The electron affinity of uranium is 30 kJ/mol.